{"formula": "Mg2Ga", "sg": "Pnma", "xc": "PBEsol", "mean atomic volume [Å3/atom]": 19.6, "experiment": "Mg2Ga (P-62c): volume 20.15 Å³/atom (diffraction)"}
{"formula": "LiBe2AlO4", "sg": "R-3m", "xc": "r²SCANh", "mean atomic volume [Å3/atom]": 7.4}
{"formula": "InSnSb", "sg": "F-43m", "xc": "r²SCAN+D3(BJ)", "mean atomic volume [Å3/atom]": 30.2}
{"formula": "Ca3AuN", "sg": "Pnma", "xc": "r2SCAN", "mean atomic volume [Å3/atom]": 22.2, "experiment": "Ca3AuN (Pm-3m): volume 22.42 Å³/atom (diffraction)"}
{"formula": "Ni3AuCu2Sn2", "sg": "Amm2", "case": "+1% uniaxial strain along [001]", "xc": "SevenNet-l3i5 (machine-learned potential)", "mean atomic volume [Å3/atom]": 14.6}
{"formula": "NiGaO3", "sg": "Pnma", "xc": "r²SCAN+U", "mean atomic volume [Å3/atom]": 10.1}
{"formula": "Zn2Pd3O8", "sg": "C2/m", "xc": "r2SCAN", "mean atomic volume [Å3/atom]": 11.2}
{"formula": "NbVN", "sg": "P31m", "xc": "PBEsol", "mean atomic volume [Å3/atom]": 11.7}
{"formula": "rock-salt TiC", "sg": "Fm-3m", "xc": "LAK", "mean atomic volume [Å3/atom]": 10.4, "experiment": "volume 10.13 Å³/atom (diffraction)"}
{"formula": "CaN2Cl2", "sg": "C2/m", "case": "+2.4% biaxial strain parallel to (001)", "xc": "vdW-DF3-opt2", "mean atomic volume [Å3/atom]": 25.8}
{"formula": "Cs2LiYI6", "sg": "Fm-3m", "case": "uniaxial [110] strain of +2%", "xc": "HSE06", "mean atomic volume [Å3/atom]": 43.9}
{"formula": "FrCrTe2", "sg": "R-3m", "xc": "HSE06", "mean atomic volume [Å3/atom]": 33.6}
{"formula": "LiTl3Cr2Cl9", "sg": "P-3m1", "xc": "r²SCAN+U", "mean atomic volume [Å3/atom]": 23.9}
{"formula": "MnPdSb4", "sg": "P2/m", "xc": "r2SCAN", "mean atomic volume [Å3/atom]": 24.1}
{"formula": "MoSi2-type Au2Al", "sg": "I4/mmm", "xc": "EAM (force field)", "mean atomic volume [Å3/atom]": 17.4}
{"formula": "TiRu5CoAl5", "sg": "I-4m2", "xc": "r2SCAN", "mean atomic volume [Å3/atom]": 13.2}
{"formula": "NbVFe", "sg": "Imma", "xc": "PBEsol", "mean atomic volume [Å3/atom]": 13.5}
{"formula": "palmierite-type tribarium phosphate", "xc": "r²SCAN+rVV10", "mean atomic volume [Å3/atom]": 14.5, "experiment": "volume 14.63 Å³/atom (300 K, diffraction)"}
{"formula": "Ti5Fe2SiC5", "sg": "P4/mmm", "xc": "r2SCAN", "mean atomic volume [Å3/atom]": 10.6}
{"formula": "Mg", "sg": "I4/mmm", "xc": "r²SCAN+rVV10", "mean atomic volume [Å3/atom]": 22.3, "experiment": "Mg (P63/mmc): volume 23.24 Å³/atom (diffraction)"}
{"formula": "Ca2Ni4InAs3", "sg": "P-4m2", "xc": "r2SCAN", "mean atomic volume [Å3/atom]": 16.8}
{"formula": "Ag3Co(NH3)2(CN)6", "sg": "C2/c", "xc": "r²SCAN+rVV10", "mean atomic volume [Å3/atom]": 13.8, "experiment": "volume 14.94 Å³/atom (diffraction)"}
{"formula": "Ag4TeS5", "sg": "I4/m", "xc": "r²SCAN+rVV10", "mean atomic volume [Å3/atom]": 19.1}
{"formula": "Ga2Te2Se", "sg": "Cc", "xc": "r²SCAN+rVV10", "mean atomic volume [Å3/atom]": 29.5}